Computed values

compound & symmetry & system & measured & method & result \\
\hline
rocksalt barium sulfide & - & +1.5% biaxial strain parallel to (111) & unstrained BaS (Fm-3m): density = 4.25 g/cm³ (given as specific gravity); unstrained BaS (rock salt, Fm-3m): a = 6.39 Å & r2SCAN meta-GGA & length of lattice vector a 6.457 Å; density 4.181 g/cm³; mean distance to the closest neighbouring atom 3.229 Å; d_min(S–first shell) 3.229 Å; d_max from S to its first coordination shell 3.229 Å; strain perpendicular to the (111) plane -1.396 % \\
AuGa2 & Fm-3m, no. 225 & - & a = 6.076 Å (C1) & DFT (PBEsol) & length of lattice vector a 6.086 Å; density 9.914 g/cm³; mean distance to the closest neighbouring atom 2.635 Å; mean Ga–neighbor distance (4 nearest neighbors) 2.635 Å \\
InAl3P4 & I-42m, no. 121 & - & - & DFT (PBEsol) & length of lattice vector a 5.568 Å; lattice parameter c 11.12 Å; density 3.080 g/cm³; mean distance to the closest neighbouring atom 2.387 Å \\
rock-salt ZrN & Fm-3m & - & a = 4.576 Å (cubic, powder), density = 7.32 g/cm³ (theoretical density) & DFT (PBEsol) & length of lattice vector a 4.552 Å; density 7.409 g/cm³; mean distance to the closest neighbouring atom 2.276 Å; d_min(Zr–first shell) 2.276 Å; d_max from Zr to its first coordination shell 2.276 Å \\
ScAu & Pm-3m & - & a = 3.37 Å (CsCl type, 298 K) & DFT (PBEsol) & length of lattice vector a 3.357 Å; density 10.62 g/cm³; mean distance to the closest neighbouring atom 2.907 Å \\
AlB2-type ZrB2 & P6/mmm & at 2.5 GPa & ZrB2 (P6/mmm) at ambient pressure: a = 3.165, c = 3.52 Å (diffraction), density = 6.08 g/cm³ & DFT (PBEsol) & length of lattice vector a 3.147 Å; lattice parameter c 3.495 Å; density 6.252 g/cm³; mean distance to the closest neighbouring atom 2.051 Å; d_min(B–first shell) 1.817 Å; d_max from B to its first coordination shell 1.817 Å \\
cubic gallium arsenide & - & P = 8 GPa & GaAs (F-43m) at ambient pressure: density = 5.31 g/cm³ (crystalline); GaAs (sphalerite, F-43m) at ambient pressure: a = 5.653 Å (298 K) & DFT (PBEsol) & length of lattice vector a 5.488 Å; density 5.812 g/cm³; mean distance to the closest neighbouring atom 2.377 Å; d_min(As–first shell) 2.377 Å; d_max from As to its first coordination shell 2.377 Å; relative change in volume ΔV/V0 -8.844 % \\
half-Heusler yttrium platinum antimonide & - & P = 0.5 GPa & YPtSb (F-43m) at ambient pressure: a = 6.532 Å (powder) & DFT (PBEsol) & length of lattice vector a 6.519 Å; density 9.727 g/cm³; mean distance to the closest neighbouring atom 2.823 Å; d_min(Y–first shell) 2.823 Å; d_max from Y to its first coordination shell 2.823 Å; relative change in volume ΔV/V0 -0.435 % \\